Simulation summary

formula & symmetry & theory & result & expt. \\
\hline
cubic spinel zinc gallate & - & r2SCAN & shear modulus G 87.2 GPa; Young's modulus of elasticity 228 GPa; transverse contraction ratio 0.31; D_calc 6.18 g/cm³; bulk modulus −V(∂P/∂V) 198 GPa; universal anisotropy index A^U 0.74 & Young's modulus = 227 GPa (polycrystal), density = 6.08 g/cm³ (spinel, X-ray density), bulk modulus = 233 GPa (spinel) \\
tetragonal FeHf4Rh3 & No. 123 & r2SCAN & shear modulus G 51.8 GPa; Young's modulus of elasticity 141 GPa; transverse contraction ratio 0.36; D_calc 13.2 g/cm³; bulk modulus −V(∂P/∂V) 173 GPa; universal anisotropy index A^U 0.55 & - \\
orthorhombic CrMg5Rh6 & No. 71 & r2SCAN & shear modulus G 72.1 GPa; Young's modulus of elasticity 184 GPa; transverse contraction ratio 0.28; D_calc 7.56 g/cm³; bulk modulus −V(∂P/∂V) 138 GPa; universal anisotropy index A^U 0.21 & - \\
rhombohedral Ag2Al7Sc3 & No. 166 & r2SCAN & shear modulus G 64.9 GPa; Young's modulus of elasticity 160 GPa; transverse contraction ratio 0.23; D_calc 4.19 g/cm³; bulk modulus −V(∂P/∂V) 98.1 GPa; universal anisotropy index A^U 0.05 & - \\
rhombohedral CdKN3O6 & No. 146 & r2SCAN & shear modulus G 12.9 GPa; Young's modulus of elasticity 34.4 GPa; transverse contraction ratio 0.34; D_calc 3.20 g/cm³; bulk modulus −V(∂P/∂V) 35.2 GPa; universal anisotropy index A^U 1.7 & - \\
monoclinic Ga9Ir3Sr2 & No. 15 & r2SCAN & shear modulus G 62 GPa; Young's modulus of elasticity 156 GPa & - \\
rhombohedral Al3AuZr2 & No. 166 & r2SCAN & shear modulus G 89.9 GPa; Young's modulus of elasticity 220 GPa; transverse contraction ratio 0.23; D_calc 7.21 g/cm³; bulk modulus −V(∂P/∂V) 134 GPa; universal anisotropy index A^U 0.02 & - \\
tetragonal Au5Rh8Ti12 & No. 139 & r2SCAN & shear modulus G 61 GPa; Young's modulus of elasticity 165 GPa & - \\